DFT results

Q: What does r2SCAN+U give for Mg2FeIrO6 (R3)?
A: The Fe 3d PDOS per atom integrated over occupied states is 5.7, the centre of gravity of the occupied Fe 3d states with respect to the Fermi energy is -6.72 eV, the Ir 5d PDOS per atom integrated over occupied states is 6.4, the centre of gravity of the occupied Ir 5d states with respect to the Fermi energy is -4.59 eV, the O 2p PDOS per atom integrated over occupied states is 5.1 and the centre of gravity of the occupied O 2p states with respect to the Fermi energy is -4.02 eV.

Task: estimate the DFT-r2SCAN result for BaAuSn₂ (C2/c).
Answer: Ba 5p PDOS per atom integrated over occupied states 6.0, centre of gravity of the occupied Ba 5p states with respect to the Fermi energy -13.85 eV, Au 5d PDOS per atom integrated over occupied states 9.7, centre of gravity of the occupied Au 5d states with respect to the Fermi energy -4.75 eV, Sn 5s PDOS per atom integrated over occupied states 1.6 and centre of gravity of the occupied Sn 5s states with respect to the Fermi energy -7.19 eV

Task: estimate the PET-OMat-S (machine-learned potential) result for Y₂Ru₃Au (R3̄m).
Answer: average volume per atom 18.5 Å3/atom

Q: What does DFT-r2SCAN give for Zr₂Mo (C2/m)?
A: The EFG V_zz (Zr) is 1.65 ×10²¹ V/m², the quadrupole asymmetry parameter for zirconium is 0.35, the Zr quadrupolar coupling constant C_Q (absolute value) is 7.03 MHz, the frequency of the uppermost Zr NQR line is 2.06 MHz, the EFG V_zz (Mo) is 4.91 ×10²¹ V/m² and the quadrupole asymmetry parameter for molybdenum is 0.04.

Task: estimate the DFT-r2SCAN result for KNH₂SO₃ (Pbcm).
Answer: elastic shear modulus 12.5 GPa, elastic modulus 32.2 GPa, ν 0.29, ρ_calc 2.23 g/cc, bulk modulus of elasticity 25.4 GPa and universal elastic anisotropy (A_U) 0.47

Task: estimate the r2SCAN+rVV10 with HSE06 band edges result for the hydrogen interstitial in ZnTe (in the growth regime where the defect forms most readily).
Answer: E_f(q = +1, E_F = E_VBM) 1.27 eV and E_f(q = -1, E_F = E_VBM) 3.30 eV

Task: estimate the DFT-r2SCAN result for Y₂Fe₂Ga₂C (C2/m).
Answer: centre of gravity of the occupied Ga 4p states with respect to the Fermi energy -2.34 eV, C 2p PDOS per atom integrated over occupied states 3.4 and centre of gravity of the occupied C 2p states with respect to the Fermi energy -3.27 eV

Task: estimate the DFT-r2SCAN result for SnCN₂ (P6₃/mmc).
Answer: elastic shear modulus 17.6 GPa, elastic modulus 48.4 GPa, ν 0.37, ρ_calc 4.01 g/cc, bulk modulus of elasticity 59.2 GPa and universal elastic anisotropy (A_U) 0.37

Task: estimate the r2SCAN+U ΔSCF, scaled to measurement result for monoclinic La₂SiO₅.
Answer: estimated lowest 4f→5d absorption energy of Ce³⁺ 3.45 eV

Task: estimate the r2SCAN+rVV10 result for SrIn₂Se₄ (Cccm) (600 K).
Answer: κ_L along a 1.3 W m-1 K-1, b-direction phonon thermal conductivity k_ph 0.70 W m-1 K-1 and κ_L,c 0.75 W m-1 K-1

Task: estimate the DFT-HSE06 result for the (101) FePdTeO₆ surface (P4₂nm) (O-terminated, with Te, O and O beneath, from the bulk band edges).
Answer: surface ionisation energy 6.60 eV

Task: estimate the DFT-r2SCAN result for Ir2MgGa (Fm-3m).
Answer: EPC constant λ 0.124 and electron mean free path at 300 K 39.64 nm

Q: What does r2SCAN+U+rVV10 give for MnFe₆In₅O₁₈ (Pnnm)?
A: The elastic shear modulus is 72 GPa and the elastic modulus is 191 GPa.

Task: estimate the r2SCAN+rVV10 result for Cd₃Mn₂Te₅ (I4̄m2).
Answer: energy above hull (E_hull) 12 meV atom⁻¹, crystal binding energy relative to isolated atoms 2.87 eV per atom, ρ_calc 5.45 g/cc and spin-orbit-corrected formation energy per atom -0.517 eV per atom

Q: What does r2SCAN shifted to the HSE06 gap give for K₂U₃Te₄O₁₈ (P1̄)?
A: The direct absorption edge (α = 1 μm⁻¹) is 3.84 eV, the calculated excess of the optical onset over the energy gap is 0.21 eV, the direct absorption edge (α = 10 μm⁻¹) is 4.18 eV, the α at 589 nm (direct transitions only) is 0.00 per μm and the ideal solar conversion efficiency of a 0.5 micron thick PV cell without phonon-assisted absorption is 0.2 %.

Q: What does DFT-r2SCAN give for FeCo₄Al₅ (P4/mmm)?
A: The Fe RMS displacement per axis at 0 K is 0.040 Å, the Co RMS displacement per axis at 0 K is 0.037 Å and the Al RMS displacement per axis at 0 K is 0.045 Å.

Q: What does DFT-r2SCAN give for the (011̄8) Hf₃NbC₄ surface (R3̄m) (Hf₃NbC₄-terminated, with Hf₃NbC₄ beneath)?
A: The surface energy γ is 1.72 J/m^2.

Task: estimate the DFT-r2SCAN result for Zr₆NS (R32).
Answer: EFG V_zz (N) -0.27 ×10²¹ V/m², quadrupole asymmetry parameter for nitrogen 0.00, N quadrupolar coupling constant C_Q (absolute value) 0.135 MHz, frequency of the uppermost N NQR line 0.101 MHz, EFG V_zz (S) -0.48 ×10²¹ V/m² and quadrupole asymmetry parameter for sulfur 0.00

Task: estimate the r2SCAN shifted to the HSE06 gap result for LiYPtGe (F-43m).
Answer: α at 589 nm (direct transitions only) 33 per μm and ideal solar conversion efficiency of a 0.5 micron thick PV cell without phonon-assisted absorption 25.9 %

Q: What does DFT-r2SCAN give for the complex formed by a vanadium substitutional on silicon and a silicon-site vacancy in 4H-SiC (P6₃mc) (remark: V_Si–v_Si can rearrange into a lower defect)?
A: The transition level ε(−/2−) measured from the VBM is 1.95 eV and the transition level ε(2−/3−) measured from the VBM is 2.37 eV.

Task: estimate the r2SCAN+D3(BJ) result for 1T-HfSe₂ (+1.12% [112̄0]/[11̄00] shear strain).
Answer: calculated energy band gap 0.76 eV
Experiment gives unstrained HfSe2 (1T octahedral layered, P-3m1) a band gap of 1.13 eV.

Q: What does vdW-DF3-opt2 give for InAl2NAs2 (P3m1)?
A: The second-order elastic constant C44 is 31.58 GPa, the isotropic Poisson ratio (VRH) is 0.294, the Vickers hardness predicted by an empirical model is 5.640 GPa, the longitudinal sound velocity v_l (polycrystalline) is 5.333 km s⁻¹, the polycrystalline transverse sound velocity is 2.879 km s⁻¹ and the Debye temperature (elastic) is 350.0 K.

Task: estimate the DFT-r2SCAN result for Ba7Pd2In2 (Cmmm).
Answer: width of the photon-energy range with hyperbolic dispersion 0.00 eV and mean imaginary part of the interband dielectric function from 800 to 2500 nm 21

Task: estimate the HISS result for Hg₃Zn₃S₂Te₄ (P3m1).
Answer: calculated energy band gap 0.35 eV

Q: What does DFT-r2SCAN give for Ho₂Sc₂BCl₅ (C2/m)?
A: The minimum scandium–boron bond distance d_min is 2.31 Å, the minimum holmium–boron bond distance d_min is 2.50 Å, the minimum scandium–chlorine bond distance d_min is 2.59 Å and the minimum holmium–chlorine bond distance d_min is 2.72 Å.

Task: estimate the DFT-r2SCAN result for YBiSiO5 (Pbca).
Answer: m_e* 1.20 m0

Task: estimate the DFT-r2SCAN result for Mg₈AgAu₂ (Immm).
Answer: Ag 4d PDOS at E_F (states/eV/Ag atom) 0.023 and Au 5d PDOS at E_F (states/eV/Au atom) 0.032

Task: estimate the DFT-r2SCAN result for Sc₃Al₃N₂O₆ (C2/m).
Answer: static dielectric constant ε_0 14.0

Q: What does DFT-HSE06 give for Mo₂Ru (I4/mmm)?
A: The min. optical phonon freq. at Γ (imag. as negative) is -64.12 cm⁻¹.

Task: estimate the DFT-HSE06 result for TlBiW₂O₈ (C2/c).
Answer: calculated energy band gap 3.79 eV

Q: What does DFT-r2SCAN give for HfTa₅Mo₄ (P4/mmm)?
A: The mean imaginary part of the interband dielectric function from 800 to 2500 nm is 49.

Task: estimate the r2SCAN + spin-orbit coupling result for mobile electrons in Pu2C3-type Y₂C₃ (remark: The undoped crystal's own electrons and holes change the coefficient by 10 μV/K or more up to 10²¹ per cm³ at 300 K, up to 10²¹ at 600 K and up to 10²¹ at 900 K, and the second set's often at heavier doping and lower temperature too. Those values hang on the overlap, and on giving electrons and holes the same relaxation time. r2SCAN can close a real gap. HSE06 gives these bands no gap).
Answer: maximum power factor divided by relaxation time at 300 K 4.3 ×10¹⁰ W/(m K² s), maximum power factor divided by relaxation time at 600 K 8.8 ×10¹⁰ W/(m K² s) and maximum power factor divided by relaxation time at 900 K 10 ×10¹⁰ W/(m K² s)